Within DFT-r2SCAN, Be2B2O3 (I41/amd) is found to have a net magnetic moment μ of 0.00 μB per atom.

Within DFT-r2SCAN, Tc4H3 (Fd-3m) is found to have an E_form of 0.07 eV/atom.

Measurements on RhO2 (P42/mnm) find a resistivity of 80 μΩ cm (film, 295 K). Within DFT-PBEsol, RhO2 (P42/mnm) is found to have a phonon-limited in-plane resistivity ρab at 300 K of 9.442 micro-ohm cm, a ρph(300 K) along c of 12.37 micro-ohm cm, an e-ph coupling constant of 0.172 and an electron mean free path (EMFP) at 300 K of 11.93 nm.

CdS on InAs at +0.8% strain, cation first was studied in DFT-PBEsol, where its absolute value of the barrier strain equals 5.35 %.